DFT results

compound & symmetry & case & experimental value & theory & result \\
\hline
Ca3Pb & #221 & - & - & r2SCAN+rVV10 & ρ_calc 4.32 g/cm³; E_compound − E_competing phases 47 meV per atom; E_coh 2.93 eV/atom; DOS at the Fermi level 0.08 per eV per atom \\
ordered ZnS0.5Te0.5 & #115 & - & - & GGA-PBEsol & lowest optical phonon frequency at Γ (imaginary shown as negative) 66.72 cm⁻¹; average lattice thermal conductivity at 300 K 12.24 W/m·K; κ_ph(300 K) perpendicular to the c axis 13.08 W/m·K; c-axis component of the lattice thermal conductivity tensor at 300 K 10.56 W/m·K; average κ_L at 300 K (isotopically pure) 12.83 W/m·K \\
Mg3ZnO4 & R-3m & - & - & GGA-PBEsol & G_VRH 102.2 GPa; Young's modulus (Voigt–Reuss–Hill average) 253.9 GPa; elastic stiffness constant C11 320.1 GPa; elastic stiffness constant C12 91.51 GPa; elastic stiffness constant C13 80.24 GPa \\
BaCd2In2 & I4/mmm & - & - & r²SCAN & width of the hyperbolic energy window 0.00 eV; chroma C* 4; lightness index L* 79; a* (redness/greenness) 4; b* component in CIE L*a*b* color space -2; lowest plasma energy E_p over electric-field directions 4.60 eV \\
RbAuBr3 & #12 & - & - & HSE & calculated direct band gap 0.94 eV \\
ordered In0.5Al0.25Ga0.25As0.75Sb0.25 & #6 & neutral antisite As on the In sublattice (next to 2 As and 2 Sb), supercell size: 32 atoms, reference: pure elements & - & MACE-MPA-0 (machine-learned potential) & formation energy E_f 1.0 eV \\
K5NiSi2O8 & #9 & - & - & r2SCAN+U & magnetic moment per atom 0.0 μB/atom \\
Cs2TeI6 & Fm-3m & - & a = 11.7 Å (K2PtCl6 type, X-ray powder diffraction), density 4.7 g/cm³ (cubic) & r²SCAN & lattice parameter along the a axis 11.90 Å; ρ_calc 4.556 g/cm³; mean nearest-neighbor separation 3.235 Å \\
Th6AuGe2 & #140 & - & - & r²SCAN & mean atomic volume 28 Å³ per atom \\
boron nitride & #216 & - & volume 5.91 Å³/atom (diffraction) & GGA-PBE & mean atomic volume 6 Å³ per atom \\
Li4CdP2 & #166 & - & - & HSE & calculated electronic band gap 1.2 eV \\
L12 YPt3 & #221 & (001) in-plane biaxial strain of +2%, no out-of-plane cell relaxation & - & PET-OMAD-S (machine-learned potential) & lowest optical phonon frequency at Γ (imaginary shown as negative) 105.8 cm⁻¹ \\
PtNi3GeSi3 & Pm & -3% uniaxial strain along [001] & - & r²SCAN & N(E) within ~0.2 eV of E_F 0.267 states/eV per atom; ΔE vs. the undeformed cell 6.089 meV per atom; uniaxial stress σ (positive in tension) -4.928 GPa \\
TaOsBe & #189 & - & - & r²SCAN & magnetic moment per atom 0.0 μB/atom \\
SrLa3Co3C3 & #47 & - & - & r²SCAN & ρ_calc 5.59 g/cm³; E_coh 5.19 eV/atom; DOS at the Fermi level 0.51 per eV per atom \\
TiNbCu2 & #187 & - & - & r²SCAN & mean atomic volume 15 Å³ per atom \\
CsInTe2 & #15 & - & - & r2SCAN+rVV10 & ρ_calc 4.87 g/cm³; E_compound − E_competing phases -68 meV per atom; E_coh 3.02 eV/atom \\
PbCuO2 & #74 & - & - & r²SCAN & ρ_calc 8.86 g/cm³; E_compound − E_competing phases 37 meV per atom; E_coh 4.05 eV/atom \\
Hf2CuH3 & #129 & - & - & r²SCAN & magnetic moment per atom 0.0 μB/atom \\
α-vanadium pentoxide & - & - & - & an optimally tuned hybrid (PBE-based) & offset of the lowest direct gap above the band gap, calculated with the optimally tuned hybrid 0.36 eV; tuned SR EXX fraction 19.0 %; Wannier function spread (tuning orbital) 1.07 Å² \\
cesium metaarsenite & #40 & gap: G0W0 & - & the Bethe-Salpeter equation (on r2SCAN's bands) & Bethe-Salpeter binding energy E_b of the first singlet exciton 1.799 eV; energy separation from S_1 to the first bright excitonic state 0.000 meV; total oscillator strength of the lowest bright exciton 1.43 per nm³; oscillator strength of the first bright exciton along its strongest polarization direction 4.3 per nm³; exciton singlet–triplet splitting 644.6 meV \\
2H-tungsten diselenide & - & - & formation enthalpy -190.2 kJ/mol (298.15 K, third-law evaluation of vapour pressures at 1173-1423 K, uncertainty 10 kJ/mol, Knudsen effusion) & rev-vdW-DF2 & formation enthalpy -0.6 eV/atom \\
Fe3GeN & #140 & - & - & r²SCAN & formation enthalpy 0.0 eV/atom \\
cubic CaHfF6 & - & - & - & PBE0 & mean atomic volume 19 Å³ per atom \\
BaCdO2 & #63 & - & - & G0W0 with spin-orbit coupling & calculated electronic band gap 2.7 eV \\
YMn3O6 & #12 & - & - & r²SCAN & ρ_calc 5.05 g/cm³; E_compound − E_competing phases 63 meV per atom; E_coh 5.60 eV/atom \\
NaSmO2 & #141 & - & - & HSE & mean atomic volume 15 Å³ per atom \\
Hf4C3N & Pm-3m & - & - & GGA-PBEsol & bulk elastic modulus 265 GPa \\
nickel carbodiimide & #194 & - & highest zone-centre phonon 2040 cm⁻¹ (powder, infrared absorption in KBr) & harmonic phonons (r2SCAN, with PBE+U's Born charges) & softest optical mode frequency at the Γ point (r2SCAN, negative for an unstable mode) 57 cm⁻¹; highest Γ-point phonon frequency without LO-TO splitting (r2SCAN) 2142 cm⁻¹; lowest cell-doubling phonon frequency (r2SCAN, negative if imaginary) 39 cm⁻¹; phonon ω_min (r2SCAN, negative if imaginary, else 0) 0 cm⁻¹; highest r2SCAN phonon frequency 2191 cm⁻¹; average phonon frequency (r2SCAN) 568 cm⁻¹ \\
Co3NiB4 & #6 & - & - & r²SCAN & formation enthalpy -0.3 eV/atom \\
ZrNb3O6 & R-3 & no spin & - & r²SCAN & ρ_calc 5.50 g/cm³; E_coh 7.08 eV/atom \\
Au5Cd & C2/m & - & - & r²SCAN & flat-surface absorptance averaged over the solar spectrum 18 %; localised surface plasmon Q factor (−ε_1/ε_2) for 633 nm light 5.29; reflectance R at λ = 633 nm 91 %; light transmittance τ_v of a layer of thickness 10 nm under daylight illumination 60 %; variation of reflectance R with polarisation at 633 nm 2 points; principal plasma energy ratio ħω_p,mid/ħω_p,max 0.98 \\